Calculated properties

HSE06 + SOC predicts that conduction-band electrons in ZnRh₂Se₄ in No. 227 has a Seebeck coefficient at 600 K and a carrier concentration of 1e+18 cm⁻³ of -610 μV/K, a Seebeck coefficient at 600 K and a carrier concentration of 1e+19 cm⁻³ of -413 μV/K, a Seebeck coefficient at 600 K and a carrier concentration of 1e+20 cm⁻³ of -227 μV/K and a Seebeck coefficient at 600 K and a carrier concentration of 1e+21 cm⁻³ of -101 μV/K.
DFT (r2SCAN) predicts that α-ZnP₂O₆ in No. 15 has a second-order elastic constant C46 of -9.1 GPa.
DFT (r2SCAN) gives ScCuAg in No. 129 a volume-normalized absorption cross section of a small nanosphere in water (400–700 nm) of 18 μm²/μm³ and a volume-normalized absorption cross section of a small nanosphere in water (700–1350 nm) of 7.3 μm²/μm³.
B3LYP gives KInSe₂ in No. 15 (on the r2SCAN+rVV10 structure) a calculated Eg^dir of 2.81 eV. When KInSe2 (C2/c) is measured, the band gap is 2.71 eV (film, UV/visible spectroscopy).
r2SCAN with HSE06 band edges gives the VN/In₂AsP (001) interface (remark: this method failed a lab check: a barrier's change between two contacts on one III–V crystal; this method failed a lab check: a barrier's change between two nitrides or other such compounds on Si or Ge) an n-type barrier height of -0.110 eV and a p-type barrier height of 0.861 eV.
r2SCAN+rVV10 gives Cs2Zn3SnAs4 in C222 an energy above the ground-state hull of 8 meV atom⁻¹, an E_coh of 2.69 eV/atom, a calculated density of 5.49 g/cm3 and a formation enthalpy with spin-orbit coupling of -0.461 eV/atom.
r2SCAN+U predicts that CsPuF₅ in No. 15 has a ΔHf of -3.61 eV/atom.
hybrid DFT (HSE06) gives F replacing O (FO) in tetragonal YNbO₄ an ε(+1/0) − Ev of 3.98 eV and an Ec − ε(+1/0) of 1.48 eV.
DFT (r2SCAN) gives Ba₆Sc₂W₃O₁₈ in No. 166 a second-order elastic constant C11 of 248 GPa, a second-order elastic constant C12 of 81.6 GPa, a second-order elastic constant C13 of 68.9 GPa, a second-order elastic constant C33 of 205 GPa, a second-order elastic constant C44 of 55.5 GPa and a second-order elastic constant C14 of -11.6 GPa.
r2SCAN+rVV10 gives CaMg₂Bi₂ (0001) grown on PbS (111) a work of separation W_sep of 0.86 J/m² and a shortest nearest-neighbour distance across the interface of 2.47 angstrom.
DFT (r2SCAN) gives Au₆Ga₂Ge in No. 12 an ε2^inter(0.5 eV) of 103, an ε2^inter(0.75 eV) of 72, an ε2^inter(1 eV) of 52, an ε2^inter(1.25 eV) of 41, an ε2^inter(1.5 eV) of 32 and an ε2^inter(2 eV) of 18.
DFT (r2SCAN) gives ZnGaON in No. 29 a root mean square displacement (RMSD) of O along the crystallographic a axis at 298 K of 0.074 angstrom, a r.m.s. amplitude of vibration of oxygen parallel to the b axis at 298 K of 0.070 angstrom, a u_rms,∥c(O, 298 K) of 0.078 angstrom, a root mean square displacement (RMSD) of N along the crystallographic a axis at 298 K of 0.067 angstrom, a r.m.s. amplitude of vibration of nitrogen parallel to the b axis at 298 K of 0.071 angstrom and a u_rms,∥c(N, 298 K) of 0.066 angstrom.
DFT (r2SCAN) gives Ba₂NiIrIn₄(100) in No. 38 (outermost layer In, subsurface BaNi) a work function Φ of 3.82 eV.
DFT (r2SCAN) predicts that CaPdSi₃ in No. 107 has a magnitude of CQ(Pd) of 63.6 MHz and a highest ν_NQR(Pd) of 19.1 MHz.
r2SCAN with HSE06 band edges predicts that Ga on the Lu site (GaLu) in Lu₃Ga₅O₁₂ in No. 230 (remark: further charges may be stable) has an ε(+1/0) − Ev of 1.00 eV, an Ec − ε(+1/0) of 4.21 eV, an ε(0/-2) − Ev of 4.64 eV and an Ec − ε(0/-2) of 0.56 eV.
DFT (r2SCAN) predicts that MgIn₈Ga₆ in No. 148 has an EFG tensor eigenvalue Vzz for Mg of 0.46 ×10²¹ V/m², a Mg-site field-gradient asymmetry parameter of 0.00, a magnitude of CQ(Mg) of 2.19 MHz, a highest ν_NQR(Mg) of 0.658 MHz, an EFG tensor eigenvalue Vzz for Ga of 2.22 ×10²¹ V/m² and a Ga-site field-gradient asymmetry parameter of 0.64.
MS-B86bl predicts that Ga3AlPAs3 in Amm2 (-0.75% biaxial strain in the (001) plane) has a calculated direct band gap of 1.125 eV.
PBEsol+DMFT at 600 K predicts that Ni₂ZrO₄ in No. 227 has a percentage of magnetic-ion-derived states at the poorer edge of the DMFT gap Eg, reported as 0 if Eg is zero or set by a wide band of 32 %.
r2SCAN+U predicts that Co2Fe3V(PO4)6 in P1 has an energy above the ground-state hull of 28 meV atom⁻¹ and a calculated density of 3.50 g/cm3.
DFT (r2SCAN) predicts that FeAl₂B₂ in No. 127 has an ε2^inter(3 eV) of 18 and an ε2^inter(5 eV) of 10.
r2SCAN with HSE06 band edges gives Ti replacing Ta (TiTa) in KNaNdTaO₅ in No. 129 a number of unpaired electrons (q = +1) of 0.00, a number of unpaired electrons (q = 0) of 1 and a number of unpaired electrons (q = -1) of 0.00.
r2SCAN+rVV10 predicts that BaMgS₂ in No. 59 has a modulus of rigidity (G) of 28.1 GPa, a modulus of elasticity in tension of 72.0 GPa, a Poisson's ratio (μ) of 0.28, a calculated density of 3.72 g/cm3, a bulk modulus B of 54.2 GPa and a Ranganathan–Ostoja-Starzewski anisotropy index of 0.63.
r2SCAN+U gives CoSnTeO₆ in No. 163 a phonon cutoff frequency of 698 cm-1, a mean phonon frequency of 388 cm-1, a Debye temp. (from avg. phonon frequency) of 744 K, a width of the widest forbidden frequency range between phonon bands of 44 cm-1, a zero-point energy correction of 72.2 meV atom⁻¹ and a constant-volume specific heat (Cv, 298 K) of 0.410 J g⁻¹ K⁻¹.
DFT (r2SCAN) predicts that Y2Au3Al in Fmmm has a width of the photon-energy range with hyperbolic dispersion of 0.00 eV and an average imaginary part of the interband relative permittivity (800–2500 nm) of 36.
DFT (r2SCAN) predicts that PdPtSe₂ in No. 115 has a per-atom electron population of the occupied Pd(4d) states of 9.0, an EF-referenced center of mass of the occupied Pd 4d partial DOS of -2.38 eV, a per-atom electron population of the occupied Pt(5d) states of 8.8, an EF-referenced center of mass of the occupied Pt 5d partial DOS of -2.44 eV, a per-atom electron population of the occupied Se(4p) states of 4.3 and an EF-referenced center of mass of the occupied Se 4p partial DOS of -3.66 eV.
DFT (r2SCAN) gives La3MgPt2AuIn2 in Amm2 a Re(ε) at 633 nm of -2.9 and an optical dielectric constant (imaginary part, 633 nm) of 17.
r2SCAN+U predicts that BiMnCr₂O₈ in No. 65 has a volume-normalized absorption cross section of a small nanosphere in water (400–700 nm) of 6.5 μm²/μm³ and a volume-normalized absorption cross section of a small nanosphere in water (700–1350 nm) of 2.8 μm²/μm³.
DFT (r2SCAN) predicts that a dilute Si impurity in Co₄Pt₅ in No. 139 (remark: it replaces Pt) has a ΔH_sol at saturation of 0.77 eV and a volume change of the host lattice of -3.6 Å³ per solute atom.
hybrid DFT (HSE06) predicts that Si on Hf's site next to Si on Hf's site in HfO2 in Pca21 (remark: the host may rearrange around Si_Hf–Si_Hf(+2)) has an ε(+2/+1) − Ev of 0.65 eV and an Ec − ε(+2/+1) of 5.44 eV.
DFT (r2SCAN) predicts that GaZrSbO₆ in No. 102 has an energy above the ground-state hull of 49 meV atom⁻¹, an E_coh of 5.52 eV/atom, a calculated density of 6.08 g/cm3 and a formation enthalpy with spin-orbit coupling of -2.392 eV/atom.
r2SCAN+rVV10 gives MgGaTe₃ in No. 11 (remark: metallic, and in good metals electrons carry most of the heat) a B/G ratio of 2.13, a P-wave velocity VP of 3.05 km s⁻¹, a shear-wave speed cs of 1.64 km s⁻¹, a mean sound velocity vm of 1.83 km s⁻¹, a Debye temperature of 172 K and a minimum lattice thermal conductivity of 0.35 W/(m K).
DFT (r2SCAN) predicts that CaAg7F12 in Immm has a mean Ag Bader volume of 18.8 Å3, a mean Ca Bader volume of 12.0 Å3 and a mean F Bader volume of 13.5 Å3.